Calculated properties

When Tl5Te2Br [I4/mcm] is calculated with r2SCAN+rVV10, the mean electron effective mass is 0.24 electron masses.

When Tl4HgPdSe4 [I-4] is calculated with hybrid DFT (HSE06), the calculated least direct gap is 0.55 eV.

We ran r2SCAN+rVV10 on Ag2HgSiTeS3 [Cm] and found that its electron mass (at 12° from a) is 0.19 m_e, its electron mass (along b) is 0.20 m_e and its electron mass (at 12° from the normal to the ab plane) is 0.24 m_e.

We ran hybrid DFT (HSE06) on GaAsO4 [P2/c] and found that its calculated band gap is 5.3 eV.

When TiPt6Zn [P4/mmm] is calculated with DFT (r2SCAN), the formation energy is -0.7 eV per atom.

We ran hybrid DFT (HSE06) on Rb2Ga2Se3 [C2/m] and found that its calculated band gap is 2.0 eV.

When Rh2AuBe3 [P4/mmm] is calculated with DFT (r2SCAN), the nearest neighbours (Rh–Be) is 2.31 Å and the nearest neighbours (Au–Be) is 2.61 Å.

We ran DFT (r2SCAN) on Sc6Ga2Sn [Immm] and found that its states at the Fermi level per eV per atom of its element (Sc 3d) is 1.07, its states at the Fermi level per eV per atom of its element (Ga 4s) is 0.008, its states at the Fermi level per eV per atom of its element (Ga 4p) is 0.19, its states at the Fermi level per eV per atom of its element (Sn 5s) is 0.006 and its states at the Fermi level per eV per atom of its element (Sn 5p) is 0.086.

We ran r2SCAN+rVV10 on PbTe2 [Pnnm] (remark: elastically unstable) and found that its elastic constant (C11) is 40.1 GPa, its elastic constant (C12) is 35.0 GPa, its elastic constant (C13) is 21.2 GPa, its elastic constant (C22) is 71.4 GPa, its elastic constant (C23) is 25.1 GPa and its elastic constant (C33) is 33.8 GPa.

We ran EAM (force field) on FePt6Pd [I4/mmm] and found that its bulk modulus is 287 GPa.

When Y2FePt9 [P4/mmm] is calculated with DFT (r2SCAN), the states at Fermi level with spin-orbit coupling is 0.64 per eV per atom and the cohesive energy with spin-orbit coupling is 5.67 eV/atom.

We ran r2SCAN+rVV10 on La4Sb2N [I4/mmm] and found that its nearest neighbours (La–N) is 2.45 Å and its nearest neighbours (La–Sb) is 3.28 Å.

As measured, DyBi2O4I (P4/mmm) has a volume of 18.23 Å³/atom (diffraction). We ran DFT (r2SCAN) on DyBi2O4I [P4/mmm] and found that its volume is 18 Å³ per atom.

When LiHSe [Cc] is calculated with DFT-PBEsol, the lowest optical phonon at the zone centre (negative if imaginary) is 74.01 cm⁻¹.

When Cu2MgSiTe3S [Cm] is calculated with r2SCAN+rVV10, the energy above hull is 87 meV/atom, the cohesive energy is 3.61 eV/atom, the density is 4.96 g/cm³ and the formation energy with spin-orbit coupling is -0.415 eV/atom.

As measured, SnS (Pnma) has a cohesive energy of 682 kJ/mol (heats of formation) and a formation enthalpy of -100 kJ/mol (298 K). As measured, SnS (herzenbergite, GeS type, Pnma) has a density of 5.197 g/cm³ (298 K, X-ray diffraction). When SnS (tin monosulfide) [P3m1] is calculated with r2SCAN+rVV10, the energy above hull is 112 meV/atom, the cohesive energy is 3.68 eV/atom, the density is 4.53 g/cm³ and the formation energy with spin-orbit coupling is -0.401 eV/atom.